First-principles data

r2SCAN+U run on KZrVF7 (Pnna, no. 52) finished: E_f = -3.59 eV atom⁻¹
MACE-MPA-0 (machine-learned potential) run on Ba2AlTaO6 (Fm-3m) finished: E_f = -3.14 eV atom⁻¹
G₀W₀@r2SCAN run on Hg3SO4 (C2, no. 5), start: r²SCAN finished: minimum direct band gap E_g (G0W0 on r2SCAN) = 3.60 eV, lowest direct bandgap relative to the fundamental bandgap (one-shot GW from r2SCAN) = 0.71 eV
PET-OMat-S (machine-learned potential) run on zinc-blende BN, +2% biaxial strain in the (110) plane finished: volume per atom = 6.2 Å³/atom; vs lab value: unstrained BN (F-43m): volume = 5.91 Å³/atom (diffraction)
r2SCAN+D4 run on ZnSiN2 (R3m), +0.75% biaxial strain in the (0001) plane finished: direction-averaged hole mass m_h (harmonic mean) = 0.673 mₑ, strain energy per atom = 1.470 meV per atom, average of the two in-plane principal stresses (tension taken as positive) = 3.228 GPa
hybrid DFT (HSE06) run on Al2SeS2 (Cc, no. 9) finished: computed energy band gap = 3.15 eV
DFT (PBEsol) run on TaW2Ti (Pmmm, no. 47) finished: S-wave velocity of the polycrystalline material = 2.106 km s⁻¹, Debye temperature Θ_D from the average sound velocity = 280.1 K
DFT (r2SCAN) run on NaLi3O (R3m, no. 160) finished: E_f = -1.02 eV atom⁻¹
DFT (r2SCAN) run on Mn3B4 (Immm, no. 71) finished: density = 6.07 g/cc, E_hull (compound itself excluded from the hull) = 20 meV per atom, cohesive energy of the solid = 5.31 eV atom⁻¹, total density of states (TDOS) at E_F = 0.26 per eV per atom; vs lab value: density = 5.983 g/cm³ (X-ray)
HSE (33% exact exchange) with PBEsol spin-orbit shift run on GaAs with 10^17.65 zinc dopant atoms per cubic centimetre, synthesized at 800 °C with the anion share set to 1 finished: acceptor ionization energy = 0.0236 eV
DFT (PBEsol) run on ScCuS2 (P3m1) finished: volume per atom = 17.6 Å³/atom; vs lab value: volume = 18.40 Å³/atom (diffraction)
hybrid DFT (HSE06) run on NdCuW2O8 (P-1, no. 2) (remark: 4f levels left out) finished: computed energy band gap = 2.65 eV
DFT (r2SCAN) run on MoNiB2 (Amm2, no. 38) finished: density = 7.91 g/cc, cohesive energy of the solid = 5.98 eV atom⁻¹, total density of states (TDOS) at E_F = 0.437 per eV per atom
DFT (r2SCAN) run on W (P63/mmc) (remark: without LO-TO splitting) finished: highest phonon wavenumber at q = 0 (without LO–TO splitting) = 216 1/cm
r2SCAN+rVV10 run on Bi4OI (P-3m1) finished: volume per atom = 31.4 Å³/atom
DFT (r2SCAN) run on GdReO4I2 (I-4m2) finished: volume per atom = 25.1 Å³/atom